DFT results

formula	space group	case	method	remark	result	experimental value
anti-Ruddlesden-Popper Ca<sub>4</sub>Sb<sub>2</sub>O	-	missing antimony atom (V<sub>Sb</sub>), at the allowed chemical potentials that minimize its formation energy	r2SCAN+rVV10 with HSE06 band edges	further charges may be stable	E<sub>form</sub> (E<sub>F</sub> at midgap) 0.43 eV	-
tetragonal NaS<sub>2</sub>	I-42d	-	r2SCAN meta-GGA	-	average vibrational frequency of the sodium atoms 136 cm⁻¹; average vibrational frequency of the sulfur atoms 217 cm⁻¹	-
orthorhombic Ca<sub>2</sub>TiPt<sub>3</sub>Si<sub>4</sub>	C222	-	DFT-LDA	-	mean density of states in a window of roughly ±0.4 eV centred on E<sub>F</sub> 0.491 states/eV per atom	-
rhombohedral LaMgAg<sub>4</sub>Zn<sub>2</sub>	R-3m	-	r2SCAN meta-GGA	-	average Bader charge of La 1.55 e; average Bader charge of Mg 1.56 e; average Bader charge of Ag -0.80 e; average Bader charge of Zn 0.04 e	-
trigonal CaVAsO<sub>6</sub>	P-31c	missing oxygen atom (Va<sub>O</sub>)	HSE06 hybrid DFT	further charges may be stable; By its imaginary polar vibration the perfect crystal would distort at 0 K, and these numbers are for the undistorted form	ε(+2/+1) − E<sub>v</sub> 2.03 eV; E<sub>c</sub> − ε(+2/+1) 1.08 eV	-
rhombohedral CaCr<sub>4</sub>O<sub>8</sub>	R-3m	-	r2SCAN+U	-	ρλ figure of merit along the worst transport axis 995 ×10⁻¹⁶ Ω m²; spin polarisation of the current 100 %	-
orthorhombic KTmMnTe<sub>3</sub>	Cmcm	-	r2SCAN+rVV10	-	V<sub>zz</sub> at the K nucleus 0.156 ×10²¹ V/m²; asymmetry parameter η of the K EFG tensor 0.91; magnitude of the K quadrupole coupling constant 0.227 MHz; max. NQR freq. (K) 0.128 MHz; V<sub>zz</sub> at the Mn nucleus -2.17 ×10²¹ V/m²; asymmetry parameter η of the Mn EFG tensor 0.50	-
rhombohedral ordered Sr<sub>0.75</sub>Ca<sub>0.25</sub>Si<sub>2</sub>	R32	-	r2SCAN meta-GGA	-	Re ε<sub>r</sub> at 633 nm wavelength 19; imaginary dielectric function ε<sub>2</sub>(633 nm) 24	-
Y<sub>2</sub>C electride	-	-	r2SCAN meta-GGA	-	formation energy -0.4 eV atom⁻¹	-
PaHg	P-6m2	-	r2SCAN meta-GGA	-	interband part of Im ε(ω) at a photon energy of 3 eV 18; interband part of Im ε(ω) at a photon energy of 5 eV 5.6	-
ScPS	Pnma	-	r2SCAN meta-GGA	-	Re ε<sub>r</sub> at 633 nm wavelength 15; imaginary dielectric function ε<sub>2</sub>(633 nm) 8.0	-
Hf2BiP	P63/mmc	-	r2SCAN meta-GGA	-	shear modulus G 69.6 GPa; E-modulus 175 GPa; Poisson's ratio 0.26; crystallographic density D<sub>x</sub> 11.7 g/cm3; bulk modulus 120 GPa; universal anisotropic index 0.61	-
Ag3Au2Bi2	C2/m	-	r2SCAN meta-GGA	-	volume per atom 22 Å^3/atom	-
orthorhombic BaP	Pbca	-	r2SCAN+rVV10 shifted to the HSE06 gap	-	zero-frequency electronic refractive index 2.90; high-frequency dielectric constant 8.39; real refractive index (589 nm) 3.66; double refraction at long wavelengths 0.291; birefringence at 589 nm 0.250; lowest photon energy with direct absorption coefficient α<sub>dir</sub> ≥ 1 μm⁻¹ 1.40 eV	-
cubic Tl<sub>4</sub>PbPu<sub>3</sub>O<sub>12</sub>	Im-3m	-	r2SCAN+U	-	energy above the convex hull 178 meV atom⁻¹; crystallographic density D<sub>x</sub> 9.79 g/cm3	-
orthorhombic ScNbO<sub>4</sub>	Pnc2	-	HSE06+BSE	-	lowest direct exciton binding energy 0.545 eV; optical gap (lowest bright exciton) 4.382 eV; BSE refractive index at 589 nm 2.362	-
D023 MgAg<sub>3</sub>	-	-	r2SCAN meta-GGA	-	plasma frequency 7.46 eV; v<sub>F</sub>,rms 12.8 ×10⁵ m/s; bulk resistivity × electron mean free path 11.8 ×10⁻¹⁶ Ω m²; min. plasma freq. 6.20 eV; maximum Drude plasma frequency 8.02 eV; ρ × λ (best axis) 10.4 ×10⁻¹⁶ Ω m²	-
MnTa2Se4	C2/m	-	r2SCAN meta-GGA	-	formation energy -0.9 eV atom⁻¹	-
Fm-3m BaS(100) on Pnma YF3(010)	-	-	r2SCAN+rVV10 with HSE06 band edges	-	VBO (BaS relative to YF<sub>3</sub>) 5.00 eV; CBO (BaS relative to YF<sub>3</sub>) -2.24 eV	-
rhombohedral EuAl<sub>2</sub>O(BO<sub>3</sub>)<sub>2</sub>	R32	-	r2SCAN meta-GGA	-	magnitude of the Al quadrupole coupling constant 10.7 MHz; max. NQR freq. (Al) 3.22 MHz; V<sub>zz</sub> at the B nucleus 2.71 ×10²¹ V/m²; asymmetry parameter η of the B EFG tensor 0.00; magnitude of the B quadrupole coupling constant 2.66 MHz; max. NQR freq. (B) 1.33 MHz	-
triclinic C<sub>7</sub>H<sub>7</sub>LaN<sub>2</sub>O<sub>8</sub>	P-1	-	r2SCAN+rVV10	-	V<sub>zz</sub> at the La nucleus 7.92 ×10²¹ V/m²; asymmetry parameter η of the La EFG tensor 0.26; magnitude of the La quadrupole coupling constant 39.5 MHz; max. NQR freq. (La) 8.40 MHz	-
hexagonal ErHfN<sub>2</sub>	P6<sub>3</sub>/mmc	-	r2SCAN meta-GGA	-	K<sub>0</sub> 227 GPa	-
Gd3ONSe2	C2/m	-	r2SCAN meta-GGA	-	ratio of bulk to shear moduli (K/G) 1.76; longitudinal acoustic velocity 4.24 km s⁻¹; shear-wave speed c<sub>s</sub> 2.41 km s⁻¹; Debye velocity 2.68 km s⁻¹; T<sub>Debye</sub> 287 K; minimum lattice thermal conductivity κ<sub>min</sub> 0.65 W m⁻¹ K⁻¹	-
orthorhombic ScVSi<sub>4</sub>	Amm2	-	r2SCAN meta-GGA	-	crystallographic density D<sub>x</sub> 3.91 g/cm3; ΔE vs. competing phases 128 meV atom⁻¹; atomisation energy per atom 4.96 eV atom⁻¹; electronic density of states at the Fermi level N(E<sub>F</sub>) 0.16 per eV per atom	-
Ba2Si	Fm-3m	-	r2SCAN meta-GGA	may be too low, without LO-TO splitting	highest phonon frequency ω<sub>max</sub> 209 cm⁻¹	-
trigonal Nb<sub>2</sub>MoO<sub>6</sub>	P3	-	r2SCAN meta-GGA	-	crystallographic density D<sub>x</sub> 6.145 g/cm3; avg. NN distance r<sub>NN</sub> 1.993 angstrom; a 5.028 angstrom; unit-cell parameter c 9.324 angstrom	-
wurtzite InSb	P6<sub>3</sub>mc	-0.75% [0001] uniaxial strain	DFT-LDA	without LO-TO splitting	highest optical phonon frequency at Γ 183 cm⁻¹	unstrained InSb (zinc blende, F-43m): highest zone-centre phonon = 180 cm⁻¹ (Raman spectroscopy)
rhombohedral Pt	R-3m	-	r2SCAN meta-GGA	-	crystallographic density D<sub>x</sub> 21.1 g/cm3	Pt (Fm-3m): density = 21.45 g/cm³ (pure)
orthorhombic MgFe<sub>2</sub>O<sub>5</sub>	Cmcm	calculated at 300 K	r2SCAN+U	-	third-order anharmonic force in classically sampled thermal configurations as a percent of the harmonic force 16; % of heat-carrying phonon scattering from 4ph processes 6; off-diagonal contribution to lattice thermal conductivity in percent 8	-
orthorhombic Fe<sub>4</sub>Ni	Fmmm	-	r2SCAN meta-GGA	-	interband part of Im ε(ω) at a photon energy of 3 eV 15; interband part of Im ε(ω) at a photon energy of 5 eV 6.3	-
TlBiPo2	R-3m	-	r2SCAN+rVV10	-	√⟨u_c²⟩ of Tl at 298 K 0.150 angstrom; rms displacement of Tl perpendicular to c at 298 K 0.158 angstrom; √⟨u_c²⟩ of Bi at 298 K 0.143 angstrom; rms displacement of Bi perpendicular to c at 298 K 0.120 angstrom; √⟨u_c²⟩ of Po at 298 K 0.117 angstrom; rms displacement of Po perpendicular to c at 298 K 0.109 angstrom	-
AgFe(SeO4)2	C2/m	(10-1) surface	r2SCAN+U	-	surface energy σ 0.4 J/m2	-